Computed values

We ran r2SCAN+rVV10 on orthorhombic ZrSnSe$_4$ (space group #31) and found that its Zr 4d orbital occupancy per atom is 2.6, its Sn 5s orbital occupancy per atom is 1.3, its band center ε_5s − E$_F$ of occupied Sn states is -7.72 eV, its Sn 5p orbital occupancy per atom is 2.0, its Se 4p orbital occupancy per atom is 4.5 and its band center ε_4p − E$_F$ of occupied Se states is -2.18 eV.

We ran r2SCAN on Nd2HfS5 (space group Pnma) (at 600 K) and found that its phonon frequency at 50% of cumulative κ$_{lat}$ (grain size 100 nm) is 51 cm⁻¹ and its phonon frequency at 90% of cumulative κ$_{lat}$ (grain size 100 nm) is 128 cm⁻¹.

We ran HSE06 on trigonal BaMn$_2$FeH$_8$ (space group #147) and found that its calculated direct gap E$_g$^dir is 3.19 eV.

We ran r2SCAN+rVV10 on Si$_{0.56}$B$_{0.44}$O$_{0.64}$N$_{0.76}$ glass (remark: a learned potential made the glass) and found that its material density is 2.563 g/cc, its modulus of elasticity is 154.376 GPa, its mean cation coordination number is 3.567, its average bond length is 1.598 Å and its per-atom formation energy is -1.736 eV per atom.

We ran r2SCAN+U on trigonal NiCoAsO$_6$ (space group #163) and found that its heat of formation is -1.07 eV per atom.

Measurements on KCrO2 (R-3m) find a volume of 11.97 Å³/atom (diffraction). We ran r2SCAN+U on KCrO2 (space group R-3m) and found that its atomic volume is 12.0 Å³/atom.

When trigonal Ti$_2$NbIr$_9$ (space group #164) is calculated with PBEsol, the DOS near E$_F$ (about ±0.4 eV) is 0.582 states/eV per atom, the shear modulus (VRH average) is 200.5 GPa, the E$_{Hill}$ is 501.7 GPa, the maximum zone-centre vibrational frequency of the computational cell is 261.6 cm⁻¹, the mixing enthalpy with respect to Pm-3m TiIr$_3$ and Pm-3m NbIr$_3$ is -8.715 meV/atom and the ν$_H$ is 0.251.

When monoclinic ZnInGeAs$_3$ (space group #8) is calculated with r2SCAN + spin-orbit coupling (remark: The undoped crystal's own electrons and holes change the coefficient by 10 μV/K or more up to 10¹⁹ per cm³ at 300 K, up to 10¹⁹ at 600 K and up to 10²⁰ at 900 K, and the second set's often at heavier doping and lower temperature too. Those values, of which some even have their sign reversed, hang on the gap, and on giving electrons and holes the same relaxation time. r2SCAN usually makes a gap too narrow. HSE06 gives these bands a gap of 0.25 eV), the σ/τ (undoped, 300 K) is 0.52 ×10¹⁸ per Ω m s, the σ/τ (undoped, 600 K) is 2.0 ×10¹⁸ per Ω m s and the σ/τ (undoped, 900 K) is 4.6 ×10¹⁸ per Ω m s.